First-principles data

Q: What does HSE give for trigonal Al2BiTe2 (P-3m1)?
A: The calculated direct band gap is 0.84 eV.

Q: What does HSE give for tetragonal bismuth oxytelluride (I4/mmm)?
A: The calculated direct band gap is 1.66 eV.

Task: estimate the HSE result for LiI (R-3).
Answer: calculated direct band gap 5.58 eV, density ρ 2.51 g cm⁻³ and formation energy ΔEcp relative to the most competing phases 40 meV/atom
In the lab, LiI (B1, Fm-3m) shows a density of 4.06 g/cm³. In the lab, LiI (Fm-3m) shows a band gap of 5.9 eV.

Q: What does HSE give for tetragonal Ga2ZnGeN4 (I-4)?
A: The calculated direct band gap is 2.87 eV, the density ρ is 6.10 g cm⁻³ and the formation energy ΔEcp relative to the most competing phases is 22 meV/atom.
In the lab, Ga2ZnGeN4 (alloy, P63mc) shows a band gap of 3.02 eV.

Q: What does HSE give for rhombohedral Ti2CuYS6 (R-3)?
A: The calculated direct band gap is 1.37 eV.

Task: estimate the r2SCANh result for Na3Ba2NbN4 (C2/c).
Answer: calculated direct band gap 3.22 eV, density ρ 4.64 g cm⁻³ and formation energy ΔEcp relative to the most competing phases 47 meV/atom

Q: What does HSE give for K2TlCl3 (C2/m)?
A: The calculated direct band gap is 4.78 eV and the calculated energy gap including spin-orbit interaction is 4.04 eV.

Task: estimate the HSE result for orthorhombic Ti2Pb3O7 (Imm2).
Answer: calculated direct band gap 3.66 eV